{"formula": "TiCoIrGa", "sg": "F-43m", "xc": "r2SCAN", "stiffness coefficient c11 [GPa]": 284, "stiffness coefficient c12 [GPa]": 175, "stiffness coefficient c44 [GPa]": 123}
{"formula": "CaLa3Au2", "sg": "Pmc21", "case": "(010) surface, ending in Ca over Au", "xc": "r2SCAN", "mean tensile surface stress (τ_11 + τ_22)/2 [N/m]": 0.5}
{"formula": "Sr4CaYCu4Co2O14", "sg": "C2/m", "xc": "r²SCAN+U", "d_NN(Co–O) [Å]": 1.78, "d_NN(Cu–O) [Å]": 1.91, "d_NN(Y–O) [Å]": 2.39, "d_NN(Sr–O) [Å]": 2.42, "d_NN(Ca–O) [Å]": 2.45}
{"formula": "Cd3Zn2SSe4", "sg": "R3m", "xc": "MACE-MPA-0+D3(BJ) (machine-learned potential)", "VRH shear modulus G [GPa]": 15.15, "modulus of elasticity (Hill average) [GPa]": 41.55, "elastic stiffness c11 [GPa]": 78.49, "elastic stiffness c12 [GPa]": 41.08, "elastic stiffness c13 [GPa]": 37.69, "elastic stiffness c33 [GPa]": 94.54}
{"formula": "HgIn2IBr", "sg": "C2/m", "xc": "r²SCAN+rVV10", "energy above the convex hull [meV/atom]": 94, "cohesive energy [eV/atom]": 2.21, "calculated density [g/cm³]": 6.09, "formation energy with SOC [eV/atom]": -0.395}
{"formula": "Ba2CaWO6 (101) with a RbHoO2 (0001) overlayer", "xc": "r²SCAN+rVV10", "work of interfacial separation [J m⁻²]": 1.12, "smallest cross-interface atomic separation [Å]": 2.55, "potential step due to the interface dipole [eV]": -2.06}
{"formula": "BaAu2(SO4)4", "sg": "C2/m", "case": "n-type conduction", "xc": "r²SCAN with spin–orbit coupling", "remark": "The electrons are so heavy that they may hop rather than move in bands, which the calculation assumes", "300 K Seebeck coefficient when doped to 1e+18 carriers per cubic centimeter [uV/K]": -750, "300 K Seebeck coefficient when doped to 1e+19 carriers per cubic centimeter [uV/K]": -552, "300 K Seebeck coefficient when doped to 1e+20 carriers per cubic centimeter [uV/K]": -352, "300 K Seebeck coefficient when doped to 1e+21 carriers per cubic centimeter [uV/K]": -144}
{"formula": "AlGaAs2 (112) [zincblende (110)]/Ge (110) junction, fit 2", "xc": "r²SCAN+rVV10", "remark": "not checked against measurements", "valence band offset of AlGaAs2 with respect to Ge [eV]": -0.83, "conduction band offset of AlGaAs2 with respect to Ge [eV]": 0.17}
{"formula": "Co3SnB", "sg": "Pm-3m", "xc": "r2SCAN", "ħω_p (intraband, unscreened) [eV]": 4.30, "energy of the lowest-lying plasmon [eV]": 16.31, "solar-weighted absorptance of an optically thick sample [%]": 49, "fraction of daylight transmitted by a 10-nm-thick film [%]": 27, "average imaginary part of the interband relative permittivity (800–2500 nm)": 16}
{"formula": "thortveitite-type copper diarsenate", "xc": "r²SCAN+U", "T_N [K]": 31, "T_MF [K]": 51, "Curie–Weiss temperature [K]": -53, "energy width of the spin-wave spectrum [meV]": 29, "spin-wave velocity v_sw (maximum) [km s⁻¹]": 17, "minimum magnon velocity v_min [km s⁻¹]": 0.52, "lab value": "Cu2As2O7 (C2/c): Néel temperature = 10 K (roughly, from the magnetic susceptibility, on a single crystal)"}
{"formula": "TiCo4Ga", "sg": "F-43m", "xc": "r2SCAN", "main component V_zz of the EFG tensor at Ti [×10²¹ V/m²]": 0.00, "main component V_zz of the EFG tensor at Co [×10²¹ V/m²]": -5.67, "η of the EFG at Co": 0.00, "magnitude of the Co quadrupole coupling constant [MHz]": 57.5, "position of the highest-frequency peak in the cobalt NQR spectrum [MHz]": 12.3, "main component V_zz of the EFG tensor at Ga [×10²¹ V/m²]": 0.00}
{"formula": "Rh2Al8Ge", "sg": "C2/m", "xc": "r2SCAN", "ħω_p [eV]": 4.50, "RMS Fermi velocity [×10⁵ m/s]": 6.99, "interconnect figure of merit ρλ [×10⁻¹⁶ Ω m²]": 18.4, "plasma frequency along the direction where it is lowest [eV]": 4.13, "ω_p,max [eV]": 4.97, "ρλ product along the best axis [×10⁻¹⁶ Ω m²]": 15.2}
{"formula": "CaV2Ir2", "sg": "I4/mmm", "xc": "r2SCAN", "ħω_p [eV]": 2.57, "RMS Fermi velocity [×10⁵ m/s]": 2.81, "interconnect figure of merit ρλ [×10⁻¹⁶ Ω m²]": 22.6, "plasma frequency along the direction where it is lowest [eV]": 2.52, "ω_p,max [eV]": 2.67, "ρλ product along the best axis [×10⁻¹⁶ Ω m²]": 18.1}
{"formula": "rhodium triarsenide (RhAs3)", "sg": "Im-3", "xc": "r2SCAN", "d_NN(Rh–As) [Å]": 2.45}
{"formula": "MgPd6Ag2", "sg": "P42/mnm", "xc": "r2SCAN", "N(E_F) [per eV per atom]": 0.68}
{"formula": "Ca2AgSi3", "sg": "Fmmm", "xc": "r2SCAN", "main component V_zz of the EFG tensor at Ag [×10²¹ V/m²]": 14.7, "η of the EFG at Ag": 0.05}
{"formula": "Mg3ZrCo8", "sg": "R3m", "xc": "r2SCAN", "main component V_zz of the EFG tensor at Zr [×10²¹ V/m²]": -1.19, "η of the EFG at Zr": 0.00, "magnitude of the Zr quadrupole coupling constant [MHz]": 5.05, "position of the highest-frequency peak in the zirconium NQR spectrum [MHz]": 1.52}
{"formula": "Ag2SnSe2", "sg": "R-3m", "xc": "r2SCAN", "solar-weighted absorptance of an optically thick sample [%]": 56, "fraction of daylight transmitted by a 10-nm-thick film [%]": 26, "spectral width of the indefinite-permittivity range [eV]": 0.00, "average imaginary part of the interband relative permittivity (800–2500 nm)": 11}
{"formula": "SrNb6O16", "sg": "Amm2", "case": "n-type conduction", "xc": "r²SCAN with spin–orbit coupling", "900 K Seebeck coefficient when doped to 1e+18 carriers per cubic centimeter [uV/K]": -695, "900 K Seebeck coefficient when doped to 1e+19 carriers per cubic centimeter [uV/K]": -497, "900 K Seebeck coefficient when doped to 1e+20 carriers per cubic centimeter [uV/K]": -301, "900 K Seebeck coefficient when doped to 1e+21 carriers per cubic centimeter [uV/K]": -119}
{"formula": "LiNbO3-type magnesium metastannate", "xc": "r2SCAN", "a-axis length [Å]": 5.238, "c-axis length [Å]": 14.05, "calculated density [g/cm³]": 5.702, "mean nearest-neighbour distance [Å]": 2.034}
{"formula": "2D heterostructure HfS2/Mo0.25W0.75S2", "xc": "r²SCAN+rVV10 with HSE06 band edges", "remark": "this method failed a lab check: barrier for holes", "valence band offset of Mo0.25W0.75S2 with respect to HfS2 [eV]": 0.891}
{"formula": "Mg4TeSe2S", "sg": "P-4m2", "case": "mobile holes (h⁺)", "xc": "r²SCAN with spin–orbit coupling", "largest ratio of power factor to scattering time at 300 K [×10¹⁰ W/(m K² s)]": 29, "largest ratio of power factor to scattering time at 600 K [×10¹⁰ W/(m K² s)]": 49, "largest ratio of power factor to scattering time at 900 K [×10¹⁰ W/(m K² s)]": 59}
{"formula": "Cu2Mg5Cd3I18 (03-31)", "sg": "P321", "xc": "r²SCAN+rVV10", "remark": "perhaps lowered by a distortion", "surface formation energy [J m⁻²]": 0.20}
{"formula": "CaFe2O4-type monocalcium gallate", "case": "at 300 K", "xc": "r2SCAN", "lattice thermal conductivity along the a axis [W m-1 K-1]": 6.7, "κ_lat (b axis) [W m-1 K-1]": 11, "phonon thermal conductivity parallel to c [W m-1 K-1]": 6.2}
{"formula": "Gd3Ga5O12", "sg": "Ia-3d", "xc": "r²SCAN+rVV10", "volume [Å3/atom]": 11.7, "lab value": "volume = 11.87 Å³/atom (diffraction)"}
{"formula": "epsilon1-tricopper germanide (2 0 1)", "sg": "Pmmn", "xc": "r2SCAN", "surface formation energy [J m⁻²]": 1.06}
{"formula": "YAlC", "sg": "Cmcm", "xc": "r²SCAN+rVV10", "Y-4d N(E_F) per eV per Y atom": 0.16, "Al-3p N(E_F) per eV per Al atom": 0.076, "C-2p N(E_F) per eV per C atom": 0.093}
{"formula": "Pd2Pt8Ga", "sg": "C2/m", "xc": "r2SCAN", "ħω_p (intraband, unscreened) [eV]": 3.65, "lowest bare plasma energy over all polarisations [eV]": 3.32, "quasi-static Q_LSPR (−ε_1/ε_2) at 633 nm": 0.73, "solar-weighted absorptance of an optically thick sample [%]": 25, "fraction of daylight transmitted by a 10-nm-thick film [%]": 17, "spectral width of the indefinite-permittivity range [eV]": 0.00}
{"formula": "FeRhPd", "sg": "I4mm", "xc": "r²SCAN with spin–orbit coupling", "magnetocrystalline anisotropy constant [MJ/m³]": 1.37, "magnetocrystalline anisotropy (MCA) [meV per magnetic atom]": 0.36, "magnetocrystalline anisotropy field μ₀H_A [T]": 2.8, "magnetic hardness parameter": 1.06, "theoretical maximum energy product [kJ/m³]": 304, "spin contribution to the magnetization [T]": 1.24}
{"formula": "YCo2RhB", "sg": "P4/mmm", "xc": "r2SCAN", "volume [Å3/atom]": 13.3}
{"formula": "In3AlAs2Sb2", "sg": "P3m1", "case": "-1% uniaxial strain along [0001]", "xc": "HSEsol", "calculated electronic band gap [eV]": 0.18}
{"formula": "PdCuAl2", "sg": "P4/mmm", "xc": "r2SCAN", "mean Pd Bader volume [Å^3]": 21.9, "mean Cu Bader volume [Å^3]": 17.7, "mean Al Bader volume [Å^3]": 7.3}